Simulation summary

According to PET-OMAD-S (machine-learned potential), Al$_2$SiSe in I$\bar{4}$2d has a formation energy of -0.26 eV/atom.
At the DFT (r2SCAN) level, Sc$_5$Fe$_2$Ag in I4/mcm shows a formation energy of -0.06 eV/atom.
At the DFT (r2SCAN) level, Ho$_4$Ni$_{10}$Ga$_{21}$ in C2/m shows a formation energy of -0.54 eV/atom.
According to r2SCAN+D4, FeV3S4Cl4 in Cc has a formation energy of -1.28 eV/atom.
According to DFT (r2SCAN), AgLaO12P4 in P21/c has a formation energy of -2.46 eV/atom.
At the DFT (PBEsol) level, Cs$_2$NaTiBr$_6$ in Fm$\bar{3}$m shows a formation energy of -1.69 eV/atom.
According to DFT (r2SCAN), Si12C11 in C222 has a formation energy of -0.25 eV/atom.
According to DFT (r2SCAN), V$_2$AlB$_6$ in P6/mmm has a formation energy of -0.51 eV/atom.
At the hybrid DFT (HSE06) level, HfNb$_2$Cr$_2$N$_5$ in Imm2 (remark: doubtful: it includes the strain energy of another functional's geometry) shows a formation energy of -0.97 eV/atom.
At the HSE06+D3 level, zinc-blende magnesium telluride shows a formation energy of -0.97 eV/atom. Experiment gives MgTe (P63mc) a formation enthalpy of -208 kJ/mol (powder, tabulated experimental enthalpy).
At the hybrid DFT (HSE06) level, zinc germanium arsenide in P$\bar{4}$m2 shows a formation energy of -0.20 eV/atom. In experiments on ZnGeAs2 (I-42d), the formation enthalpy is -0.19 eV/atom.
At the rMS-RPBEl level, Mg$_2$Zn$_6$S$_5$Se$_3$ in P3m1 (remark: doubtful: it includes the strain energy of another functional's geometry) shows a formation energy of -0.81 eV/atom.
At the MACE-MPA-0 (machine-learned potential) level, Sr$_5$Mg in P$\bar{6}$2m shows a formation energy of 0.05 eV/atom.
According to r2SCAN+rVV10, CsH4I3 in C2/m has a formation energy of -0.45 eV/atom.
According to DFT (PBEsol), Cu$_2$ZnAl$_2$Se$_5$ in Cm has a formation energy of -0.60 eV/atom.
According to r2SCAN+rVV10, PuCl$_2$F in R3m has a formation energy of -3.04 eV/atom.
At the AM05 level, Ca$_2$BiI in P3m1 shows a formation energy of -1.13 eV/atom.
According to DFT (r2SCAN), monoclinic Gd$_2$MoO$_6$ has a formation energy of -3.15 eV/atom.
According to DFT (r2SCAN), MgPtIn in P$\bar{6}$2m has a formation energy of -0.64 eV/atom.
According to r2SCAN+rVV10, BaPdGe3 in I4mm has a formation energy of -0.61 eV/atom.
According to r2SCAN+rVV10, Sc$_5$Rh$_4$Si$_6$ in Immm has a formation energy of -1.08 eV/atom.
At the DFT (r2SCAN) level, Ni$_2$Au$_2$Sn$_3$ in Amm2 shows a formation energy of 0.08 eV/atom.
According to r2SCAN+D3(BJ)+SOC, Hf$_3$Ta$_3$Sn$_2$ in R32 has a formation energy of -0.13 eV/atom.
According to DFT (r2SCAN), In$_5$Ge$_3$ in P$\bar{3}$ has a formation energy of 0.03 eV/atom.
According to PET-MAD-S 1.6 (machine-learned potential), NbTa$_2$SiC$_4$ in P3m1 has a formation energy of -0.11 eV/atom.
At the DFT (r2SCAN) level, Ta$_3$WSe$_2$ in P4mm shows a formation energy of -0.45 eV/atom.
At the AM05 level, RbAuC2 in P4/mmm shows a formation energy of 0.25 eV/atom.
According to DFT (PBEsol), PtPd$_3$Ge$_4$ in Pm has a formation energy of -0.51 eV/atom.
At the DFT (r2SCAN) level, NiRh2Zn3 in P4/mmm shows a formation energy of -0.38 eV/atom.
According to DFT (r2SCAN), ErV$_{17}$B$_{36}$ in P6/mmm has a formation energy of -0.75 eV/atom.
At the DFT (r2SCAN) level, Rh$_2$IrGa$_3$ in P4/mmm shows a formation energy of -0.63 eV/atom.
At the DFT (r2SCAN) level, Ca8NiIn2 in C2/m shows a formation energy of -0.24 eV/atom.